First-principles data

With r2SCAN+rVV10, we obtain for Rb2CuBr3Cl in Immm a calculated energy gap of 0.00 eV.

Calculations on CaV2O6 in C2/m with r²SCAN yield a calculated energy gap of 2.96 eV.

Calculations on a two-dimensional structure of WReSeS3 (uniaxial strain of +2% parallel to the shortest primitive vector) with GGA-PBEsol yield a calculated energy gap of 0.00 eV.

With r²SCAN, we obtain for Ta6CN2 in P312 a calculated energy gap of 0.00 eV.

With HSE, we obtain for ordered In0.5Ga0.5F3 in R-3 a calculated energy gap of 6.98 eV.

With DSH, we obtain for Ba2SrCaS4 in P2/m a calculated energy gap of 3.92 eV.

Calculations on Zn2AlBiO6 in R3 ((11-20) plane strained biaxially by -2%) with HSE yield a calculated energy gap of 2.49 eV.

With HSE, we obtain for ordered Sn0.1Si2.9N4 in Pm a calculated energy gap of 5.42 eV.

Calculations on LiScOSe in I-4m2 with HSE yield a calculated energy gap of 1.83 eV.

With DD-PBE0, we obtain for C4H5NO4Se in P-1 (+2.4% uniaxial deformation along [010], cell otherwise fixed) a calculated energy gap of 5.70 eV.

With r²SCAN, we obtain for NbVMoRu in P4mm a calculated energy gap of 0.00 eV.

Calculations on W3VCrN5 in R3m with PBEsol+DMFT (remark: not the ground state) yield a calculated energy gap of 0.00 eV.

Experimentally, unstrained PtAl (P213) has a band gap of 0 eV (a metal, no gap). Calculations on B20 PtAl in P213 ([001] axis strained uniaxially by -0.8%) with HSE yield a calculated energy gap of 0.00 eV.

With HISS+SOC, we obtain for Ti2SSe2Te in P3m1 a calculated energy gap of 0.00 eV.

With HSE, we obtain for Co2GaGe in Fm-3m (+4.5% (001) biaxial strain, out-of-plane dimension fixed) a calculated energy gap of 0.00 eV.

Calculations on PtP2 in Pnnm with HSE yield a calculated energy gap of 0.51 eV.

With HSE, we obtain for SrCaAl in P4/nmm (in the unit cell of SrCaZn) a calculated energy gap of 0.00 eV.

Calculations on C4H12BN in P-1 with HSE yield a calculated energy gap of 6.85 eV.

Calculations on Zr3Mn3Ir3Si2Ge in Imm2 with DD-PBE0 yield a calculated energy gap of 0.85 eV.

Calculations on CsRb2MgF5 in Immm with HSE yield a calculated energy gap of 7.84 eV.

With HSE, we obtain for HgMoTe2 in P63/mmc a calculated energy gap of 1.45 eV.

Calculations on Cs2PdTe2 in Immm with DD-r2SCANH yield a calculated energy gap of 1.55 eV.

Calculations on Be8BC2N in P4/mmm with HSE yield a calculated energy gap of 0.13 eV.

Calculations on KLi2Sc3S6 in C2/m with HSE yield a calculated energy gap of 2.68 eV.